## Cs3Ge2I7 in I4/mmm
r2SCAN+rVV10 results
remark: has imaginary modes; without LO-TO splitting
top optical phonon: 131 cm⁻¹

## KCaAs in P4/nmm
r²SCAN results
remark: without LO-TO splitting
top optical phonon: 230 cm⁻¹

## CoFeB2 in Amm2
r²SCAN results
remark: without LO-TO splitting
top optical phonon: 731 cm⁻¹

## hexagonal zinc(II) sulfide (ZnS) in P6_3mc, 5 GPa
PBEsol results
remark: without LO-TO splitting
top optical phonon: 363 cm⁻¹
experiment: ZnS (F-43m) at ambient pressure: highest zone-centre phonon = 276.9 cm⁻¹ (inelastic neutron scattering at room temperature)

## monoclinic BiO4Sc in C2/c
r²SCAN results
remark: without LO-TO splitting
top optical phonon: 646 cm⁻¹

## rhombohedral CoNiSi2Ta2 in R-3m
PET-OMat-S (machine-learned potential) results
remark: without LO-TO splitting
top optical phonon: 336 cm⁻¹

## SrNi2TeO6 in R3
r2SCAN+U results
remark: without LO-TO splitting
top optical phonon: 698 cm⁻¹

## SrNiF6 in R-3m, at 4 GPa
HSE06 results
remark: without LO-TO splitting
top optical phonon: 664 cm⁻¹